First-principles data

We ran DFT (r2SCAN) on TiFeCo2Al2 (No. 139) and found that its volume is 12 Å³ per atom.

We ran VASP (PBEsol) on cubic (3C) SiC with indium doping of 10^16.2 cm⁻³, annealed at 1250 °C after growth at 2200 °C, an anion share of 0.9 and a hydrogen pressure of 10^−4 bar (remark: hydrogen from H2 or its compound with the anion, whichever gives it the lower chemical potential) and found that its log10 of the holes per cm³ is 15.63, its acceptor level is 0.185 eV, its log10 of the solubility per cm³ is 15.40 and its supersaturation is 0.394 eV.

We ran r²SCAN+U+rVV10 on LiNiWCl6 (P2221) and found that its volume is 22 Å³ per atom.

When W2PdB2 (No. 71) is calculated with DFT (r2SCAN), the lowest optical phonon at the zone centre (negative if imaginary) is 119.7 cm⁻¹.

We ran hybrid DFT (HSE06) on lutetium borate (No. 182) and found that its theoretical band gap is 7.0 eV.

When TiCuAl2 (P3m1) is calculated with PET-MAD-S 1.6 (machine-learned potential), the lowest optical phonon at the zone centre (negative if imaginary) is 88.40 cm⁻¹.

When Ni2Cr2S5 (No. 12) is calculated with hybrid DFT (HSE06), the theoretical least direct gap is 2.15 eV.

When RhPtNiAl3 (No. 99) is calculated with DFT (PBEsol), the lowest optical phonon at the zone centre (negative if imaginary) is 82.45 cm⁻¹.

We ran r²SCAN+D4 on tantalum diselenide (No. 164) and found that its largest atomic moment is 0.41 μB, its magnetisation is 0.13 T, its size of the spin polarisation at Fermi level is 35 % and its lead of parallel spins over the best other order is 1 meV per magnetic atom.

When PdSBr2 (P-1) is calculated with HSE06+D3, the theoretical least direct gap is 2.49 eV, the density is 5.06 g/cm³ and the energy above competing phases is 6 meV/atom.

When K2PtF6 (P-3m1) is calculated with hybrid DFT (HSE06), the theoretical least direct gap is 4.87 eV.

We ran DFT (PBEsol) on AgCuAl2 (Fm-3m) and found that its lowest optical phonon at the zone centre (negative if imaginary) is 93.83 cm⁻¹.

We ran MEAM (force field) on Al3Co (Pm-3m) and found that its shear modulus (Hill average) is 59.76 GPa, its Young's modulus (Hill average) is 153.3 GPa, its highest zone-centre vibration of the computed cell is 400.0 cm⁻¹, its energy of mixing from Al and Co in the Fm-3m structure is -282.1 meV/atom, its Poisson's ratio (Hill average) is 0.282 and its longitudinal speed of sound in a polycrystal is 6.845 km/s.

We ran DFT (r2SCAN) on lithium tungsten oxide (No. 227) and found that its volume is 11 Å³ per atom. In the lab, Li2WO4 (C2/c) shows a volume of 10.36 Å³/atom (diffraction).

When Fe2OF4·4H2O (No. 12) is calculated with r²SCAN+U+rVV10, the largest atomic moment is 3.80 μB, the magnetisation is 0.00 T and the lead of parallel spins over the best other order is -202.6 meV per magnetic atom.

We ran Boltzmann equation in PET-MAD, on a structure that the potential relaxed and DFT didn't on NaCaAs (No. 216) (temperature: 300) and found that its share of the lattice thermal conductivity that is tunnelling between modes at 300 K by the Boltzmann equation in a learned potential is 2 %, its share of the heat-carrying phonons' scattering that is by four-phonon collisions at 300 K by the Boltzmann equation in a learned potential is 10 % and its free path beyond which half of the heat is carried at 300 K by the Boltzmann equation in a learned potential is 16.9 nm.

We ran DFT (PBE) on PuNi3-type YNi3 and found that its formation energy is -0.4 eV per atom.

When gallium(III) arsenide (No. 186) (with the lattice vectors of GaP) is calculated with DFT (PBEsol), the lowest optical phonon at the zone centre (negative if imaginary) is 36.45 cm⁻¹.

When ordered Zr0.5Ti0.5O2 (No. 7) is calculated with DFT (r2SCAN), the largest coupling of a longitudinal thickness vibration is 4.3 %, the largest longitudinal piezoelectric strain coefficient is 11.5 pC/N, the largest longitudinal piezoelectric stress coefficient is 1.78 C/m², the largest transverse coefficient e31,f of a clamped film is 2.08 C/m², the largest longitudinal piezoelectric voltage coefficient is 43.0 mV m/N and the largest harvesting figure e31,f²/ε is 16.8 GPa.

We ran r²SCAN+rVV10 on Ba2SrCl6 (No. 71) and found that its magnetic moment is 0.0 μB per atom.

When K2CoFeO4 (Pc) is calculated with r²SCAN+U, the density is 3.42 g/cm³ and the energy above competing phases is 15 meV/atom.

When BeSbHBO4(OH) (No. 1) is calculated with r²SCAN+rVV10, the formation energy is -1.9 eV per atom.

When NaSr2SbO (No. 63) is calculated with DFT (r2SCAN), the mean mass of the heavier carrier is 0.61 mₑ.

When Sc3C2Br (No. 164) is calculated with DFT (r2SCAN), the lowest optical phonon at the zone centre (negative if imaginary) is 82.11 cm⁻¹.

When B1 strontium telluride is calculated with DFT (PBE), the Poisson's ratio (Hill average) is 0.243, the longitudinal speed of sound in a polycrystal is 3.553 km/s, the transverse speed of sound in a polycrystal is 2.071 km/s and the elastic Debye temperature is 203.4 K.

When Zr2NbAl (P42/mmc) is calculated with DFT (r2SCAN), the density is 6.32 g/cm³, the energy above competing phases is 113 meV/atom, the cohesive energy is 5.54 eV/atom and the states at Fermi level is 1.16 per eV per atom.

When LiLuO2 (No. 156) is calculated with DFT (r2SCAN), the density is 7.16 g/cm³, the energy above competing phases is 58 meV/atom and the cohesive energy is 6.02 eV/atom.

We ran rev-vdW-DF2 on fcc technetium and found that its elastic constant C44 is 175.2 GPa, its Poisson's ratio (Hill average) is 0.299, its longitudinal speed of sound in a polycrystal is 6.654 km/s, its transverse speed of sound in a polycrystal is 3.564 km/s and its elastic Debye temperature is 487.4 K. In experiments on Tc (A3, P63/mmc), the Debye temperature is 411 K. In experiments on Tc (hcp, P63/mmc), the Poisson's ratio is 0.31, the longitudinal speed of sound is 6220 m/s, or 6.22 km/s (polycrystal, 298 K) and the transverse speed of sound is 3270 m/s (polycrystal, 298 K).

When KCu2Te2 (Pnnm) is calculated with r²SCAN+rVV10, the density is 4.78 g/cm³, the energy above competing phases is 153 meV/atom, the cohesive energy is 3.18 eV/atom and the states at Fermi level is 0.51 per eV per atom.

When RuPo2 (No. 11) is calculated with r²SCAN+rVV10, the bulk modulus is 49 GPa.

We ran r²SCAN+rVV10 on Li2MnF5 (C2/c) and found that its largest atomic moment is 3.24 μB, its magnetisation is 0.00 T and its lead of parallel spins over the best other order is -13 meV per magnetic atom.

When magnesium bromate (No. 4) is calculated with DFT (r2SCAN), the density is 3.56 g/cm³, the energy above competing phases is 132 meV/atom and the cohesive energy is 2.92 eV/atom.